(010) AgH3NBr surface (space group #11), 8.9-Å-thick slab | HISS | calculated smallest direct gap 4.291 eV
K6AsBi (space group #187), biaxial ε∥ = -0.5%, (10-10) plane | hybrid DFT (HSE06) | calculated smallest direct gap 0.558 eV | energy relative to the unstrained cell 0.205 meV/atom | mean in-plane stress, positive in tension -0.126 GPa
LT-TiPtGe, biaxial ε∥ = +1.5%, (110) plane | TPSS | calculated smallest direct gap 1.631 eV
(11-20) InAlAsSb surface (space group #156), 10.8-Å-thick slab | DFT (PBEsol) | calculated smallest direct gap 0.970 eV
FrLuSe2 (space group R-3m) | hybrid DFT (HSE06) | calculated smallest direct gap 2.766 eV
MgZn3Se4 (space group P3m1) | GW (G0W0@r²SCAN) | calculated smallest direct gap 2.863 eV
wurtzite beryllium monoxide (space group #186), (10-10) plane strained biaxially by +2%, remaining dimensions unchanged | PBEsol+D3 | calculated smallest direct gap 7.061 eV [expt.: unstrained BeO (wurtzite, P63mc): band gap = 10.6 eV]
Sn4PtS3Se7 (space group #8), sheet, 2-layer stack | hybrid DFT (HSE06) | calculated smallest direct gap 1.500 eV | hole mass (harmonic mean over directions) 0.525 m_e
Ca3AsIBr2 (space group P4/mmm) | B1WC | calculated smallest direct gap 2.240 eV
indium pyrosilicate (In2Si2O7) (space group #12), +1.6% [001] uniaxial strain, lateral dimensions fixed | hybrid DFT (HSE06) | calculated smallest direct gap 4.700 eV | energy relative to the unstrained cell 2.048 meV/atom | uniaxial stress, positive in tension 3.855 GPa
Sb2O3 (space group P21/m), at 2 GPa | HSE06+D3(BJ) | calculated smallest direct gap 3.705 eV [expt.: Sb2O3 (Pccn): optical gap = 3.32 eV (taking the transition as direct, at an unstated temperature, by diffuse reflectance, on a powder)]
AlBN2 (space group #115), -4.5% [100] uniaxial strain, lateral dimensions fixed | rVV10 | calculated smallest direct gap 2.986 eV
RbCdAs (space group P4/nmm) | LAK | calculated smallest direct gap 0.764 eV
Mg3Cd3Se2Te4 (space group #156) | HSE12s | calculated smallest direct gap 1.834 eV
dimagnesium silicate (Mg2SiO4) (space group #227) | PBE0 | calculated smallest direct gap 7.669 eV [expt.: Mg2SiO4 (forsterite, Pnma): band gap = 8.7 eV (300 K, normal-incidence specular reflectance)]
andalusite (Al2SiO5), at a pressure of 8 GPa | evGW@r²SCAN | calculated smallest direct gap 8.668 eV | median energy of the optical transitions 17.45 eV [expt.: Al2SiO5 (andalusite, Pnnm) at ambient pressure: band gap = 9.2 eV (300 K, normal-incidence specular reflectance)]
Freon 12 (CCl2F2) (space group #43), at a pressure of 3 GPa | HSE06+D3 | calculated smallest direct gap 7.504 eV
YRhH6 (space group #166), uniaxial [0001] strain of -3% | PBE0 | calculated smallest direct gap 3.752 eV
PbZn4Se5 (space group #119) | TPSSh | calculated smallest direct gap 1.867 eV
(001) ordered Sr0.8Ca0.2O surface (space group #87), 7.6-Å-thick slab | DFT-LDA | calculated smallest direct gap 2.557 eV
C22H18Cl2N2Pd (space group #2), at a pressure of 4 GPa | r²SCAN+D3(BJ) | calculated smallest direct gap 2.732 eV
B1 yttrium(III) nitride, uniaxial [001] strain of +3% | GW (G0W0@HSE06) | calculated smallest direct gap 1.617 eV [expt.: unstrained YN (Fm-3m): smallest direct gap = 1.45 eV (powder, optical absorption edge)]
C4H5BrN2O (space group #2), (001) plane strained biaxially by -3%, remaining dimensions unchanged | HSE06+D3 | calculated smallest direct gap 5.160 eV
ilmenite CdSnO3 (space group R-3), +1.2% biaxial strain in the (10-10) plane | DFT-LDA | calculated smallest direct gap 1.190 eV [expt.: unstrained CdSnO3 (ilmenite, R-3): band gap = 3.07 eV]
C16H12Se2 (space group #14) | DD-r²SCANH | calculated smallest direct gap 3.261 eV
Cs2PbCl2At2 (space group #139) | DFT (PBEsol) | calculated smallest direct gap 2.179 eV
niobium(V) iodide (NbI5) (space group #2), at a pressure of 2 GPa | HSE12 | calculated smallest direct gap 1.413 eV
Si2C3 (space group #119), at a pressure of 5 GPa | hybrid DFT (HSE06) | calculated smallest direct gap 2.559 eV
C10H10Cl2HgN6O2 (space group #2), at a pressure of 6 GPa | r²SCAN+D3(BJ) | calculated smallest direct gap 1.999 eV
palmierite-type strontium orthovanadate | hybrid DFT (HSE06) | calculated smallest direct gap 5.464 eV [expt.: band gap = 3.45 eV (powder, 295 K, UV-visible diffuse reflectance)]
CaCd5Se6 (space group #12) | rSCAN | calculated smallest direct gap 0.919 eV
ordered In0.5Ga0.5F3 (space group #148) | r²SCAN+D3(BJ) | calculated smallest direct gap 5.503 eV